We ran r2SCAN+rVV10 on Ge incorporated on the In sublattice (GeIn) in trigonal AlInN<sub>2</sub> (No. 156) (+1.5% biaxial strain in the (0001) plane (indexed on the ordered cell), 1 in 9) and found that its calculated widest gap in the density of states around E<sub>F</sub> is 1.472 eV and its calculated occupied-unoccupied gap is 0.000 eV. In experiments on Al0.5In0.5N (alloy, wurtzite, P63mc), the optical gap is 2.56 eV (film, sputtered on sapphire, degenerate n-type 10^20-10^21 cm-3, Burstein-Moss shifted). When a neutral vacant O site (VO) in galaxite (Al<sub>2</sub>MnO<sub>4</sub>) (56-atom simulation cell) is calculated with DFT-PBE, the calculated widest gap in the density of states around E<sub>F</sub> is 1.769 eV and the calculated occupied-unoccupied gap is 1.769 eV. We ran HSE03 on WMoS2Se2 (Pm) and found that its calculated widest gap in the density of states around E<sub>F</sub> is 1.062 eV and its calculated occupied-unoccupied gap is 1.062 eV. Measurements on WMoS2Se2 (alloy, P63/mmc) find an optical gap of 1.74 eV (nanostructure, UV-Vis absorbance). When a neutral vacant N site (VN) (next to 3 Ge and 1 Sn) in orthorhombic SnGe<sub>2</sub>N<sub>4</sub> (No. 74) (28-atom simulation cell) is calculated with DFT-PBE, the calculated widest gap in the density of states around E<sub>F</sub> is 0.390 eV and the calculated occupied-unoccupied gap is 0.000 eV. When orthorhombic ZnCd<sub>2</sub>MgTe<sub>4</sub> (No. 38) is calculated with hybrid DFT (HSE06), the calculated widest gap in the density of states around E<sub>F</sub> is 1.855 eV and the calculated occupied-unoccupied gap is 1.855 eV. We ran HSE06@PBE on Zr incorporated on the Y sublattice (ZrY) in orthorhombic AlYO<sub>3</sub> (No. 74) (1 in every 8 substituted) and found that its calculated widest gap in the density of states around E<sub>F</sub> is 4.911 eV, its calculated occupied-unoccupied gap is 1.264 eV, its cell spin magnetic moment is 1 Bohr magnetons and its highest spin magnetic moment among all atomic sites is 0.550 Bohr magnetons. We ran HSE06@PBE on Se incorporated on the Te sublattice (SeTe) (next to 1 Cd and 3 Mg) in hexagonal ZnCdMgTe<sub>3</sub> (No. 186) (1 in every 18 substituted) and found that its calculated widest gap in the density of states around E<sub>F</sub> is 1.803 eV and its calculated occupied-unoccupied gap is 1.803 eV. When S incorporated on the N sublattice (SN) (site 2 of 7) in rhombohedral Al<sub>2</sub>Sc<sub>2</sub>Y<sub>3</sub>N<sub>7</sub> (No. 160) (1 in every 21 substituted) is calculated with DFT-PBEsol, the calculated widest gap in the density of states around E<sub>F</sub> is 0.245 eV and the calculated occupied-unoccupied gap is 0.000 eV.